DFT results

| Formula | Space group | System | measured | Theory | Mean atomic volume [Å3/atom] |
|---|---|---|---|---|---|
| rocksalt VN | Fm3̄m | - | volume = 8.77 Å³/atom (diffraction) | r²SCAN | 9 |
| GeCl2 | Pnnm | - | - | rev-vdW-DF2 | 26 |
| AuAg2Sn | P3m1 | - | - | PBEsol | 19 |
| NaAlSiTe₄ | I222 | - | - | r2SCAN+rVV10 | 33 |
| Ra₂AcTaO₆ | R3 | - | - | HSE06 | 18 |
| wurtzite CdTe | P6₃mc | - | CdTe (F-43m): volume = 34.01 Å³/atom (diffraction) | Stillinger-Weber (force field) | 34 |
| WZ GaAs | - | +1% (101̄0) biaxial strain | unstrained GaAs (F-43m): volume = 22.59 Å³/atom (diffraction) | Tersoff (force field) | 23 |
| ThCr2Si2-type SrCo₂P₂ | - | - | volume = 16.71 Å³/atom (diffraction) | r²SCAN | 16 |
| LuTaO4 | I41/a | - | LuTaO4 (P2/c): volume = 11.92 Å³/atom (diffraction) | r²SCAN | 12 |
| antifluorite Na₂Te | - | - | volume = 32.60 Å³/atom (diffraction) | optB88-vdW | 32 |
| Li₆LaSb₃ | R3̄m | - | - | r2SCAN+rVV10 | 21 |
| Ag2BaSiSe4 | I222 | - | - | r²SCAN | 27 |
| NaCl-type TlI | - | - | TlI (Pm-3m): volume = 36.99 Å³/atom (diffraction) | PBE | 45 |
| SrAgP | P6₃/mmc | - | volume = 23.09 Å³/atom (diffraction) | r²SCAN | 23 |
| PdZr₃S₆ | P31m | - | - | r²SCAN | 22 |
| K4CdP2 | R-3m | - | - | r2SCAN+rVV10 | 35 |
| TiS | P6̄m2 | - | TiS (R-3m): volume = 14.86 Å³/atom (diffraction) | optB88-vdW | 15 |
| tetragonal HfO₂ | - | non-spin-polarized | HfO2 (P21/c): volume = 11.53 Å³/atom (diffraction) | r²SCAN | 11 |
| AuScGeTe₃ | R3m | - | - | r2SCAN+rVV10 | 28 |
| CsCu(OH)₃ | Cmcm | - | - | r²SCAN | 14 |
| AlB₃O₆ | P6₃mc | - | - | r²SCAN | 11 |
| BiBO₃ | Pna2₁ | - | BiBO3 (P21/c): volume = 13.07 Å³/atom (diffraction) | r²SCAN | 12 |
| CaNiC₂ | Cc | - | - | PBE | 13 |
| Al₂NP | P3m1 | +0.5% (0001) biaxial strain | - | PBEsol | 15 |